DFT results

At the PET-OMAD-S (machine-learned potential) level, Ba3SrN2Br2 in Pm shows a mean linear thermal expansion coefficient at 300 K of 18.53 10⁻⁶/K, a mean Grüneisen parameter at 300 K of 1.527, a heat capacity at constant pressure at 300 K of 196.24 J/(mol K) and an entropy at 298.15 K of 335.92 J/(mol K). According to PBEsol, quasi-harmonic to first order, at constant pressure, with the electrons' part, if any, ZnP2 in Pna21 has a heat capacity at constant pressure at 300 K by PBEsol of 64.5 J/(mol K). When ZnP2 (phase not stated) is measured, the heat capacity is 73.2 J/(mol K) (298 K). According to a learned potential, harmonic, at constant volume, on a structure that the potential relaxed and DFT didn't, ReO2Cl2 in C2/m has a harmonic heat capacity at 298 K by a learned potential of 101.5 J/(mol K). According to DFT (PBEsol), BaAlSiH in P3m1 has a mean linear thermal expansion coefficient at 300 K of 11.42 10⁻⁶/K, a mean Grüneisen parameter at 300 K of 1.135, a heat capacity at constant pressure at 300 K of 74.36 J/(mol K) and an entropy at 298.15 K of 95.80 J/(mol K). At the r2SCAN, harmonic level, YNiSi in P-6m2 shows a ratio of the lowest phonon gap's upper edge to its lower (1 if there is no gap) by r2SCAN of 1.27, a zero-point energy by r2SCAN of 35.3 meV per atom and a vibrational entropy at 298 K by r2SCAN of 93.6 J/(mol K). At the PET-MAD, harmonic, on a structure that the potential relaxed and DFT didn't level, Ca3Y5Al4 in P4/mmm (element: Ca) shows a ratio of the lowest phonon gap's upper edge to its lower (1 if there is no gap) by a learned potential of 1.13, a zero-point energy by a learned potential of 28.3 meV per atom, a vibrational entropy at 298 K by a learned potential of 432 J/(mol K), a mean frequency of Ca's vibrations by a learned potential of 125 cm⁻¹, a mean force constant of Ca by a learned potential of 40 N/m and a root-mean-square displacement of Ca along one axis at 0 K by a learned potential of 0.0621 Å. At the DFT (PBEsol) level, CuPt-type In0.5Ga0.5P shows an entropy at 298.15 K of 58.52 J/(mol K). According to PET-MAD, anharmonic (SCPH), at 300 K, on a structure that the potential relaxed and DFT didn't, aluminum orthoborate (AlBO3) in P2_1/c (temperature: 300) has a volume at 300 K by SCPH in a learned potential of 7.82 Å³ per atom and a vibrational entropy at 300 K by SCPH in a learned potential of 42.5 J/(mol K). Experimentally, AlBO3 (R-3c) has a volume of 7.91 Å³/atom (diffraction). At the PBEsol, quasi-harmonic to first order, at constant pressure, with the electrons' part, if any level, SrIr3B2 in P6/mmm shows a heat capacity at constant pressure at 300 K by PBEsol of 129.6 J/(mol K). According to DFT (PBEsol), w-boron nitride (BN) has an entropy at 298.15 K of 6.818 J/(mol K). In experiments on BN (phase not stated), the standard entropy is 14.81 J/(mol K) (298.15 K). According to DFT (PBEsol), BaHg in Pm-3m has a mean linear thermal expansion coefficient at 300 K of 21.90 10⁻⁶/K, a mean Grüneisen parameter at 300 K of 1.543, a heat capacity at constant pressure at 300 K of 52.08 J/(mol K) and an entropy at 298.15 K of 119.20 J/(mol K). According to harmonic phonons (r2SCAN+U, with PBE+U's Born charges), NiSnF6 in R-3 has a mean phonon frequency by r2SCAN+U of 294 cm⁻¹, a top of the phonon spectrum by r2SCAN+U of 649 cm⁻¹, a zero-point energy by r2SCAN+U of 54.6 meV per atom and a harmonic heat capacity at 298 K by r2SCAN+U of 164.8 J/(mol K). At the DFT (PBEsol) level, fergusonite yttrium niobate (YNbO4) shows a mean linear thermal expansion coefficient at 300 K of 8.098 10⁻⁶/K, a mean Grüneisen parameter at 300 K of 1.423, a heat capacity at constant pressure at 300 K of 115.14 J/(mol K) and an entropy at 298.15 K of 111.30 J/(mol K). According to PBEsol, harmonic, at constant volume, Rb4(N3)3I in Im-3 has a harmonic heat capacity at 298 K by PBEsol of 270 J/(mol K). At the r2SCAN+rVV10, harmonic level, LiIrS2 in P-3m1 (element: Li) shows a ratio of the lowest phonon gap's upper edge to its lower (1 if there is no gap) by r2SCAN of 1, a zero-point energy by r2SCAN of 47.3 meV per atom, a vibrational entropy at 298 K by r2SCAN of 96.0 J/(mol K), a mean frequency of Li's vibrations by r2SCAN of 256 cm⁻¹, a mean force constant of Li by r2SCAN of 29 N/m and a root-mean-square displacement of Li along one axis at 0 K by r2SCAN of 0.1014 Å. At the PET-OMAD-S (machine-learned potential) level, SrCu2Se2 in I4/mmm shows a lowest optical phonon at the zone centre (negative if imaginary) of 80.69 cm⁻¹, a mean linear thermal expansion coefficient at 300 K of 28.42 10⁻⁶/K, a thermal expansion coefficient across the c axis at 300 K of 23.35 10⁻⁶/K, a thermal expansion coefficient along the c axis at 300 K of 38.56 10⁻⁶/K, a mean Grüneisen parameter at 300 K of 2.606 and a heat capacity at constant pressure at 300 K of 129.30 J/(mol K). At the PET-MAD, quasi-harmonic to first order, at constant pressure (on a structure that the potential relaxed and DFT didn't) level, LaIrP in I41md shows a heat capacity at constant pressure at 300 K by a learned potential of 72.3 J/(mol K). At the a learned potential, harmonic, at constant volume, on a structure that the potential relaxed and DFT didn't level, Y3CuGeSe7 in P6_3 shows a harmonic heat capacity at 298 K by a learned potential of 284 J/(mol K). At the a learned potential, harmonic, at constant volume, on a structure that the potential relaxed and DFT didn't level, palladium silicide (Pd2Si) in P-62m shows a harmonic heat capacity at 298 K by a learned potential of 68.7 J/(mol K). According to PET-OMAD-S (machine-learned potential), Ca2N in R-3m has a lowest optical phonon at the zone centre (negative if imaginary) of 178.2 cm⁻¹, a mean linear thermal expansion coefficient at 300 K of 4.829 10⁻⁶/K, a mean Grüneisen parameter at 300 K of 0.080, a heat capacity at constant pressure at 300 K of 65.67 J/(mol K) and an entropy at 298.15 K of 73.23 J/(mol K). According to r2SCAN, harmonic, at constant volume, LiNi2Si in Fm-3m (element: Ni) has a harmonic heat capacity at 298 K by r2SCAN of 82.8 J/(mol K). According to a learned potential, harmonic, at constant volume, on a structure that the potential relaxed and DFT didn't, Ca3In2P4 in Pnnm has a harmonic heat capacity at 298 K by a learned potential of 206.1 J/(mol K). At the PBEsol, harmonic level, CaZnB2 in R3m shows a ratio of the lowest phonon gap's upper edge to its lower (1 if there is no gap) by PBEsol of 1.03, a zero-point energy by PBEsol of 63.6 meV per atom, a vibrational entropy at 298 K by PBEsol of 87.6 J/(mol K) and a harmonic heat capacity at 298 K by PBEsol of 77.2 J/(mol K). At the PET-OMat, quasi-harmonic to first order, at constant pressure, on a structure that the potential relaxed and DFT didn't level, Th2Mo2C3 in C2/m shows a heat capacity at constant pressure at 300 K by a learned potential of 142.8 J/(mol K). According to PET-OMAD-S (machine-learned potential), Al3Cu in Pm-3m has a mean linear thermal expansion coefficient at 300 K of 10.45 10⁻⁶/K, a mean Grüneisen parameter at 300 K of 1.020, a heat capacity at constant pressure at 300 K of 93.00 J/(mol K) and an entropy at 298.15 K of 128.80 J/(mol K). According to PBEsol, quasi-harmonic to first order, at constant pressure, LiPrHoAl in F-43m has a heat capacity at constant pressure at 300 K by PBEsol of 96.8 J/(mol K). According to PET-OMAD-S (machine-learned potential), KF in Fm-3m has a mean linear thermal expansion coefficient at 300 K of 38.18 10⁻⁶/K, a mean Grüneisen parameter at 300 K of 1.713, a heat capacity at constant pressure at 300 K of 50.18 J/(mol K) and an entropy at 298.15 K of 68.26 J/(mol K). As measured, it has a linear thermal expansion coefficient of 31.4 10⁻⁶/K (cubic), a Grüneisen parameter of 1.52 (295 K, quoted experimental value), a heat capacity of 11.73 cal/(mol K) (298 K) and a standard entropy of 66.57 J/(mol K) (298 K). According to a learned potential, quasi-harmonic to first order, at constant pressure, on a structure that the potential relaxed and DFT didn't, Li3CoO4 in P-1 has a heat capacity at constant pressure at 300 K by a learned potential of 152.8 J/(mol K). According to PET-OMAD-S (machine-learned potential), hexagonal yttrium oxide (Y2O3) in P-3m1 has an entropy at 298.15 K of 106.20 J/(mol K). As measured, Y2O3 (phase not stated) has a standard entropy of 23.69 cal/(mol K) (298.15 K, includes estimated entropy below lowest measured temperature, cryogenic calorimetry). According to r2SCAN, harmonic, at constant volume, ZrPtSn in F-43m has a harmonic heat capacity at 298 K by r2SCAN of 71.4 J/(mol K). According to a learned potential, harmonic, at constant volume, on a structure that the potential relaxed and DFT didn't, BaSb2O4 in C222_1 has a harmonic heat capacity at 298 K by a learned potential of 143.5 J/(mol K). At the PBEsol, quasi-harmonic to first order, at constant pressure level, Ti2Ni5Pt in Cmcm shows a heat capacity at constant pressure at 300 K by PBEsol of 188.8 J/(mol K).